{"formula": "Ba3NaOs2O9 (P63/mmc, 30 atoms per cell, 293 K, diffraction)", "source": "experimental", "volume of the conventional unit cell": "430.4 Å³, or 14.35 Å³ per atom"}